Simulation summary

With DFT (r2SCAN), we obtain for MgRhPd14 in Amm2 a computed bandgap of 0.00 eV.
With hybrid DFT (HSE06), we obtain for Sr2YFe2AlO7 in Ima2 a computed bandgap of 2.33 eV.
Calculations on C10H8CdN2O2S2 in P21/c with hybrid DFT (HSE06) yield a computed bandgap of 3.54 eV.
Calculations on MgLaAg2Zn2 in P-3m1 with AM05 yield a computed bandgap of 0.00 eV.
Calculations on Ni5Al6 in Immm with hybrid DFT (HSE06) yield a computed bandgap of 0.00 eV.
With r2SCAN+rVV10, we obtain for Tl3CrSn2Te6 in C2/m a computed bandgap of 0.00 eV.
Calculations on TaNbV3 in Cm (at 12 GPa) with HSE12s yield a computed bandgap of 0.00 eV.
With DFT (r2SCAN), we obtain for BaCd2P2 in P-3m1 (-3% (11-20) biaxial strain) a computed bandgap of 1.01 eV. When unstrained BaCd2P2 (P-3m1) is measured, the band gap is 1.46 eV (powder, photoluminescence).
With hybrid DFT (HSE06), we obtain for LiTlZn2O4 in I-42m a computed bandgap of 1.84 eV.
With hybrid DFT (HSE06), we obtain for LaCuF5 in C2/c a computed bandgap of 4.85 eV.
Calculations on In2STe2 in I4_1md with DD-PBE0 yield a computed bandgap of 2.12 eV.
Calculations on Y4Al5Zn in Amm2 with hybrid DFT (HSE06) yield a computed bandgap of 0.00 eV.
Calculations on Sc3As2Bi in P6_3/mmc (in the Sc3P2Bi lattice) with hybrid DFT (HSE06) yield a computed bandgap of 0.00 eV.
Calculations on Ba3Ni6V2O8(AsO4)4 in P1 with hybrid DFT (HSE06) yield a computed bandgap of 4.55 eV.
Calculations on Ba6Ge2O in P2_1/c with hybrid DFT (HSE06) yield a computed bandgap of 0.35 eV.
With hybrid DFT (HSE06), we obtain for C12H16Cl2CuN4O4 in P2_1/c a computed bandgap of 4.20 eV.
Calculations on FeIr2Pd in R-3m with hybrid DFT (HSE06) yield a computed bandgap of 0.00 eV.
Calculations on Cs5H2F3 in C2/m with hybrid DFT (HSE06) yield a computed bandgap of 4.29 eV.
With Hartree-Fock, we obtain for AlSBr in P3m1 a computed bandgap of 10.73 eV.
With DFT (r2SCAN), we obtain for NaNb4O5Cl in P4/mmm a computed bandgap of 0.00 eV.
With hybrid DFT (HSE06), we obtain for InSBr in P3m1 a computed bandgap of 3.26 eV.
Calculations on AgSbSe2 in C2/c with hybrid DFT (HSE06) yield a computed bandgap of 1.06 eV. Experimentally, AgSbSe2 (Fm-3m) has a band gap of 0.58 eV (298 K).
With r2SCAN+SOC, we obtain for Ba2Mg2CuAg in Imma a computed bandgap of 0.00 eV.
Calculations on Sc4Rh12P in Im-3m with DFT (r2SCAN) yield a computed bandgap of 0.00 eV.